DFT results

Fr₂CoF₆ (space group Fm-3m) was studied in r2SCAN+U shifted to the HSE06 gap, where its long-wavelength limit of the optical refractive index n∞ equals 1.59, its optical permittivity ε_opt equals 2.54, its refractive index at a wavelength of 589 nm equals 1.62, its Abbe coefficient equals 32, its energy at which direct absorption first reaches 1 per micrometre equals 4.47 eV and its computed energy difference ΔE (absorption onset minus band gap) equals 0.77 eV.

SnGeO₃ (space group R3) was studied in DFT (LDA), where its average electron effective mass equals 1.13 m₀.

Within DFT (r2SCAN), Hf5ZrRu6 (space group Cmmm) is found to have an unscreened Drude plasma energy of 4.17 eV, a lowest unscreened intraband plasma energy over electric-field directions of 4.07 eV, a lowest plasmon energy of 12.75 eV, a solar absorptance αs (opaque) of 47 %, a fraction of daylight transmitted by a 10-nm-thick film of 22 % and a hyperbolic window width of 0.00 eV.

Tl₂Pd₃PtS₆ (space group P-3m1) was studied in DFT (r2SCAN), where its average electron effective mass equals 0.53 m₀.

Li₃CeY₂Te₆ (space group C2/m) was studied in hybrid DFT (HSE06), where its computed minimum vertical gap between the valence and conduction bands equals 2.21 eV.

Within r2SCAN shifted to the HSE06 gap+SOC, KNaPb2As2 (space group P3m1) is found to have a computed energy difference ΔE (absorption onset minus band gap) of 0.10 eV, an energy at which direct absorption first reaches 10 per micrometre of 1.54 eV, an α_direct at λ = 589 nm of 27 per μm and an ideal solar cell efficiency for a 0.5 μm thick absorber with direct absorption only of 6.6 %.

A sheet of RhPCl₂ (space group P3m1) (number of layers: 2) was studied in r2SCAN+rVV10 (remark: doubtful), where its surface EA equals 6.00 eV.

Within DFT (r2SCAN), Zr₃GeSi (space group Cmmm) is found to have a modulus of elasticity in shear of 89.6 GPa, an E of 220 GPa, a Poisson ratio of 0.23, a calculated density of 6.51 g/cm^3, a K of 133 GPa and a universal elastic anisotropy index of 0.26.

La₂GaSi₂ (space group Immm) was studied in DFT (r2SCAN), where its modulus of elasticity in shear equals 39.0 GPa, its E equals 97.9 GPa, its Poisson ratio equals 0.25, its calculated density equals 5.65 g/cm^3, its K equals 62.6 GPa and its universal elastic anisotropy index equals 0.70.

Zn₆S₂TeSe₃ (space group P1) was studied in DFT (r2SCAN), where its lowest ω_opt(Γ) (< 0 if imaginary) equals 57.04 1/cm, its mean clamped-ion dielectric constant equals 6.372 and its zero-frequency electronic refractive index (directional average) equals 2.524.

Within DFT (r2SCAN), Y₆Al₇ (space group R-3m) is found to have an Y 4d partial density of states at the Fermi level per eV per Y atom of 0.86 and an Al 3p partial density of states at the Fermi level per eV per Al atom of 0.27.

Within hybrid DFT (HSE06), CaOsF₆ (space group R-3m) is found to have a total magnetic moment per atom of 0.25 Bohr magnetons per atom.

Within PET-OMat-S (machine-learned potential), Ti₆PdPt (space group Pm-3) (+2.25% (110) biaxial strain) is found to have an E(ε) − E(0) of 9.502 meV atom⁻¹ and an avg. in-plane stress (+ = tension) of 4.140 GPa.

Within HSE06+SOC, holes in KTaB₂O₆ (space group Pmn2₁) is found to have a (S²σ/τ)_max at room temperature of 19 ×10¹⁰ W/(m K² s), a (S²σ/τ)_max at T = 600 K of 30 ×10¹⁰ W/(m K² s) and a (S²σ/τ)_max at T = 900 K of 35 ×10¹⁰ W/(m K² s).

Within r2SCAN+DMFT at 600 K with a fixed double counting, paramagnetic, NaTi(CN2)2 (space group R-3m) (double counting: fixed, bands: r2scan, kelvin: 600) is found to have an Eg (DMFT, paramagnetic) of 0.0 eV, a largest long-lived local moment of the paramagnet along a single axis from dynamical mean-field theory of 0.72 μ_B and a largest unscreened (instantaneous) local moment along one axis within DMFT of 1.45 μ_B.

Within r2SCAN+U+rVV10, Ca₃MnI₈ (space group R-3m) is found to have a mh* (ab plane) of 1.9 m₀ and a hole effective mass along [001] of 1.3 m₀.

Sr₂Au₃P (space group Pmm2) was studied in DFT (r2SCAN), where its Drude plasma energy ħΩ_p equals 4.16 eV, its root-mean-square Fermi velocity equals 7.50 ×10⁵ m/s, its ρλ equals 22.8 ×10⁻¹⁶ Ω m², its min. plasma freq. equals 2.88 eV, its maximum plasma energy ħω_p equals 5.19 eV and its product of resistivity and electron mean free path along the most favourable axis equals 15.8 ×10⁻¹⁶ Ω m².

TiNiSi₄ (space group R-3m) (+1.5% strain along [11-20], no Poisson relaxation) was studied in DFT (r2SCAN), where its lowest ω_opt(Γ) (< 0 if imaginary) equals 144.2 1/cm.

Within hybrid DFT (HSE06), Lu(SeO3)F (space group P21/m) is found to have a computed minimum vertical gap between the valence and conduction bands of 5.53 eV and a computed Eg (with SOC) of 5.40 eV.

MnFe3 (space group I4/mmm) was studied in DFT (r2SCAN), where its fractional change in magnetic moment per fractional change in volume equals 0.65 and its K equals 144 GPa.

Nb₂Mn₄Ga₃C₃ (space group Cmcm) was studied in DFT (r2SCAN), where its V/N equals 12.4 Å³/atom.

Cs₄ZnCdSb₂H₂ (space group Pm) (+1% uniaxial strain parallel to [001]) was studied in hybrid DFT (HSE06), where its V/N equals 38.3 Å³/atom.

Ba₃Zn₅Sc₂O₁₁ (space group F-43m) was studied in DFT (r2SCAN), where its average electron effective mass equals 0.47 m₀.

Ga₂Al₂P₃Sb (space group R3m) ([0001], [1-100] shear strain component = +4.5%) was studied in DFT (PBEsol), where its E(ε) − E(0) equals 5.012 meV atom⁻¹ and its shearing stress (τ) equals 1.640 GPa.

MgNb₄VO₁₂ (space group P1) was studied in hybrid DFT (HSE06), where its largest sphere-integrated V moment magnitude equals 2.07 μ_B.

Cs2TlCl5 (space group I4mm) (+0.75% uniaxial strain along [110]) was studied in DFT (r2SCAN), where its V/N equals 37.1 Å³/atom. In the lab, unstrained Cs2TlCl5 (Pnma) shows a volume of 32.49 Å³/atom (diffraction).

HfTiSbAs (space group P-6m2) was studied in DFT (r2SCAN), where its mean imaginary part of the interband dielectric function from 800 to 2500 nm equals 33.

Cl in an interstitial position (Clᵢ) in GaAl₅O₉ (space group P-3) was studied in the study of a defect (r2SCAN, against HSE06's band edges), where its defect formation enthalpy at mid-gap EF under the growth conditions most favourable to the defect equals 10.74 eV and its chlorine interstitial defect formation energy relative to the pure element, with the Fermi level at midgap equals 9.54 eV.

Within DFT (r2SCAN), MnCoZn₂ (space group I4/mmm) is found to have a number of electrons in occupied 3d states per Mn atom of 5.8, a DOS-weighted average of E − EF over occupied Mn 3d states of -2.56 eV, a number of electrons in occupied 3d states per Co atom of 8.0, a DOS-weighted average of E − EF over occupied Co 3d states of -2.04 eV, a number of electrons in occupied 3d states per Zn atom of 10 and a DOS-weighted average of E − EF over occupied Zn 3d states of -7.62 eV.

Within r2SCAN+rVV10 with HSE06 band edges, a Ga interstitial (Gaᵢ) in luzonite-type In₀.₂₅Ga₀.₇₅As (in the growth limit that most favours this defect) (remark: further charges may be stable) is found to have a formation energy (EF = Eg/2) of 2.53 eV.

Within DFT (r2SCAN), TiPt9Al2 (space group P4/mmm) is found to have a Drude plasma energy ħΩ_p of 3.74 eV, a root-mean-square Fermi velocity of 3.84 ×10⁵ m/s, a ρλ of 14.8 ×10⁻¹⁶ Ω m², a min. plasma freq. of 3.72 eV, a maximum plasma energy ħω_p of 3.79 eV and a product of resistivity and electron mean free path along the most favourable axis of 14.7 ×10⁻¹⁶ Ω m².

Rb₂CaZnAs₂ (space group Ibam) was studied in r2SCAN+rVV10, where its hole effective mass along a equals 0.57 m₀, its hole effective mass along [001] equals 2.7 m₀ and its mh* (∥ b) equals 4.5 m₀.